First-principles data

According to DFT-r2SCAN, IrIn6Ge2 [P-62m] has an average volume per atom of 22.1 A^3/atom.
At the DFT-r2SCAN level, Pt7Cu [Fm-3m, no. 225] (pressurized to 2.5 GPa) shows an average volume per atom of 14.8 A^3/atom. Measurements on Pt7Cu (Fm-3m) at ambient pressure find a volume of 14.77 Å³/atom (diffraction).
At the EAM (force field) level, MgZr2Au3 [P4/mmm] (remark: doubtful: it relaxed to a cell whose proportions differ from the given one's by over 8%) shows an average volume per atom of 20.6 A^3/atom.
At the DFT-r2SCAN level, Mo4RhB4 [C2/m, no. 12] shows an average volume per atom of 10.7 A^3/atom.
According to r²SCAN+rVV10, β-AgI [P6_3mc, no. 186] has an average volume per atom of 34.6 A^3/atom. Measurements on it find a volume of 34.03 Å³/atom (diffraction).
According to DFT-HSE06, Hf2Pd3Ag [P4mm, no. 99] (under uniaxial strain of -0.5% in the [001] direction) has an average volume per atom of 17.3 A^3/atom.
At the DFT-HSE06 level, PbAuF5 [P-1, no. 2] shows an average volume per atom of 22.0 A^3/atom.
At the r²SCAN+rVV10 level, K2ZrI2Cl4 [I4/mmm, no. 139] shows an average volume per atom of 32.3 A^3/atom.
At the DFT-r2SCAN level, Ti3Au2Al [P4/mmm, no. 123] shows an average volume per atom of 16.7 A^3/atom.
According to DFT-r2SCAN, Y3Pt4Al7 [C2/m, no. 12] has an average volume per atom of 18.2 A^3/atom.
At the N12 level, ordered Hf0.25Zr0.25Ti0.5N [I4/mmm, no. 139] shows an average volume per atom of 10.4 A^3/atom.
According to DFT-r2SCAN, MnNi5Ge [P4/mmm, no. 123] has an average volume per atom of 12.0 A^3/atom.
At the DFT-r2SCAN level, PdPtSe4 [Pca2_1, no. 29] shows an average volume per atom of 20.0 A^3/atom.
At the DFT-PBEsol level, Mn2Hg5Ga [Pbam, no. 55] (remark: not the ground state) shows an average volume per atom of 19.6 A^3/atom.
At the DFT-HSE06 level, SrPd5Ga2 [Immm] shows an average volume per atom of 18.1 A^3/atom.
At the MACE-MPA-0 (machine-learned potential) level, Ni2Ag2SnSb [P4mm, no. 99] shows an average volume per atom of 17.5 A^3/atom.